Simulation summary

## NiNbTi2 [P4/mmm, #123]
DFT-r2SCAN results
density of states N(E) averaged over approximately EF ± 0.2 eV: 1.069 states/eV per atom
average band velocity magnitude at EF: 3.070 10⁵ m/s
Drude ħω_p (rms average over x, y and z): 5.165 eV
intraband plasma energy for polarisation parallel to the basal plane: 5.804 eV
Drude plasma energy ħω_p along the c axis: 3.555 eV
product of resistivity and electron mean free path, averaged over directions: 7.408 10⁻¹⁶ Ω m²

## Al4CuAu2 [C2/m, #12], at 1 GPa
mBEEF results
density of states N(E) averaged over approximately EF ± 0.2 eV: 0.274 states/eV per atom

## ordered Hf0.5Zr0.5O2 [Pc, #7], pair made of Hf-site Ta and Zr-site La, an ordered alloy
PBE0 results
remark: some electrons of La_Zr–Ta_Hf(-4) may be the host's own; some electrons of Ta_Hf(-3) may be the host's own
pair binding energy for La_Zr^{1-} + Ta_Hf^{3-} → (La_Zr–Ta_Hf)^{4-} (energy released on pairing): 0.11 eV

## PuCa6O8 [Fm-3m, #225]
DFT-r2SCAN results
electron DOS effective mass: 4.2 m_e
electron effective density of states (Nc) at 300 K: 2.1e+20 cm⁻³
ΔE to next CB (same spin): 0.15 eV
energy separation to the opposite-spin conduction band minimum: 1.02 eV
hole density-of-states effective mass: 14 m_e
valence-band effective DOS at 300 K: 1.3e+21 cm⁻³

## SnMg2SiP4 [I-4, #82]
DFT-HSE06 results
calculated Eg^dir: 2.34 eV
calculated E_gap with SO coupling: 2.33 eV

## SnCs4Te4 [P-43n, #218], temperature: 300
Boltzmann equation in PET-MAD, on a structure that the potential relaxed and DFT didn't results
directionally averaged lattice contribution to the thermal conductivity at 300 K (MLFF + BTE): 0.34 W/m-K
lattice thermal conductivity along the most conductive direction at 300 K from the Boltzmann transport equation with a machine-learned potential: 0.34 W/m-K
MLIP-BTE phonon thermal conductivity at 300 K, minimised over all directions: 0.34 W/m-K
κph anisotropy ratio (max/min, 300 K, MLFF + BTE): 1.00
orientation-averaged phonon thermal conductivity at 300 K excluding phonon-isotope scattering (BTE with MLIP force constants): 0.34 W/m-K
MLIP-predicted mean relative line width of the phonon modes at 300 K from the Peierls-Boltzmann equation: 3.98 %

## Fm-3m Ag(111) on P-3m1 Ge2Sb2Te5(0001)
r2SCAN+rVV10 results
remark: this method failed a lab check: work of separation
interface separation energy: 0.805 J m⁻²

## Sr5Au2In [I4/mcm]
DFT-r2SCAN results
imaginary part of the interband dielectric function at 3 eV: 2.2
imaginary part of the interband dielectric function at 5 eV: 3.9

## Ruddlesden-Popper Sr2TiO4 [I4/mmm], interstitial Sr
DFT-HSE06 results
remark: further charges may be stable
charge-state transition level (2+/1+) referenced to the VBM: 3.50 eV
charge-state transition level (2+/1+) under the CBM: 0.01 eV
charge-state transition level (1+/0) referenced to the VBM: 3.52 eV
charge-state transition level (1+/0) under the CBM: 0.00 eV

## In2ZnLaCd [I-4m2, #119]
r2SCAN+SOC results
density of states N(E) averaged over approximately EF ± 0.2 eV: 0.266 states/eV per atom

## beta-lanthanum disulfide
DFT-r2SCAN results
electron DOS effective mass: 0.45 m_e
electron effective density of states (Nc) at 300 K: 7.6e+18 cm⁻³
energy separation between the two lowest conduction bands: 0.31 eV
effective mass of holes: 0.80 m_e
hole density-of-states effective mass: 2.6 m_e
valence-band effective DOS at 300 K: 1.1e+20 cm⁻³

## nickel carbodiimide (NiCN2) [R-3m, #166]
DFT-r2SCAN results
harmonic average of the effective mass of holes over crystal directions: 0.577 m_e
highest phonon frequency at q = 0 for the cell used in the calculation: 2154 cm-1
maximum site-projected spin moment: 1.519 Bohr magnetons

## MoWScO6 [P-31c, #163]
r2SCAN+U results
net magnetization: 0.00 Bohr magnetons per atom

## GdV0.375Ti0.625O3 [Pnma], random alloy
DFT-HSE06 results
calculated band-gap energy: 0.92 eV

## Ni2GaGe3 [C2221]
DFT-r2SCAN results
3d orbital population per Ni atom (occupied states): 8.9
mean energy of the filled nickel 3d states measured from the Fermi level: -2.65 eV
4s orbital population per Ga atom (occupied states): 1.2
mean energy of the filled gallium 4s states measured from the Fermi level: -7.05 eV
4p orbital population per Ga atom (occupied states): 2.1
mean energy of the filled gallium 4p states measured from the Fermi level: -4.79 eV

## La2CaSiN [P4/mmm, #123]
DFT-r2SCAN results
ΔHf: -0.95 eV/atom

## Fm-3m SrS(100) on P21/m ZrSe3(001)
r2SCAN+rVV10 results
interface separation energy: 0.319 J m⁻²
shortest interatomic distance across the interface: 3.43 Å
interfacial dipole: -0.363 eV

## AlGaZr [Pnma, #62]
DFT-r2SCAN results
cell volume per atom: 17.6 Å^3/atom

## Cu2AlSe2S [Cc]
DFT-r2SCAN results
S quadrupolar coupling magnitude: 2.64 MHz
highest S NQR frequency: 1.46 MHz

## NiMnAs4 [P2/m, #10]
DFT-r2SCAN results
worst-axis ρ0λ: 34.7 ×10⁻¹⁶ Ω m²

## monoclinic arsenic telluride, As-site Ni, site 4i at 0.29 0 0.86, in the growth that favours it most
r2SCAN+rVV10 with HSE06 band edges results
E_f(q = +1, EF = E_VBM): 0.52 eV
E_f(q = 0, EF = E_VBM): 0.81 eV
E_f(q = -1, EF = E_VBM): 1.23 eV
E_f(q = -2, EF = E_VBM): 2.29 eV
E_f(q = -3, EF = E_VBM): 3.63 eV

## carbon dioxide (CO2) [C2, #5], -1% biaxial strain in the (001) plane
optB88-vdW results
cell volume per atom: 9.2 Å^3/atom
experiment: unstrained CO2 (Pa-3): volume = 14.82 Å³/atom (150 K, diffraction)

## V2CrO6 [P-1, #2]
r2SCAN+U results
net magnetization: 0.00 Bohr magnetons per atom

## La3SbSe2 [Immm]
DFT-HSE06 results
calculated E_gap with SO coupling: 0.00 eV

## ordered Hf0.125Zr0.625Ti0.25 [Immm, #71]
DFT-r2SCAN results
volume-normalized absorption cross section of a small nanosphere in water (400–700 nm): 13 μm²/μm³
volume-normalized absorption cross section of a small nanosphere in water (700–1350 nm): 4.0 μm²/μm³

## NiIrMo2 [Cmmm, #65]
MACE-MPA-0 (machine-learned potential) results
G_VRH: 125.9 GPa
aggregate Young's modulus Y (VRH): 330.1 GPa
Poisson's ratio from the Hill-averaged bulk and shear moduli: 0.311
polycrystalline P-wave velocity: 5.938 km/s
S-wave velocity of the polycrystalline material: 3.111 km/s
Debye temperature from elastic constants: 428.6 K

## Fe5Ge2 [C2/m, #12]
DFT-r2SCAN results
remark: metallic, and in good metals electrons carry most of the heat
Pugh's ductility index (B/G): 2.59
P-wave velocity VP: 5.19 km/s
speed of sound (transverse waves): 2.62 km/s
Debye-averaged speed of sound: 2.94 km/s
θD: 377 K
κL,min: 1.1 W/m-K

## half-Heusler SnPdTi, at 600 K
DFT-r2SCAN results
frequency at which the normalised accumulated lattice thermal conductivity reaches 50%: 59 cm-1
frequency at which the normalised accumulated lattice thermal conductivity reaches 90%: 117 cm-1

## InPbI2Br [Cm]
DFT-PBEsol results
cell volume per atom: 39.1 Å^3/atom

## wittichenite-type Cu3SbS3, free holes
HSE06 + spin-orbit coupling results
peak τ-scaled power factor σS²/τ at 300 K: 10 ×10¹⁰ W/(m K² s)
peak τ-scaled power factor σS²/τ at 600 K: 21 ×10¹⁰ W/(m K² s)
peak τ-scaled power factor σS²/τ at 900 K: 27 ×10¹⁰ W/(m K² s)

## Zn2Mg4Y [Cmmm, #65]
DFT-r2SCAN results
bare intraband plasma frequency ħω_p: 5.36 eV
minimum principal-axis bare plasma energy ħω_p,min: 4.75 eV
energy of the lowest-lying plasmon: 11.81 eV
Q_LSP (−ε′/ε″) at 633 nm: 0.43
solar absorptance of an opaque sample: 29 %
daylight transmittance of a 10 nm film: 16 %

## In2AsP [I-42d], (110) surface, ending in In2AsP over In2AsP, from the bulk band edges
DFT-HSE06 results
surface IP: 5.39 eV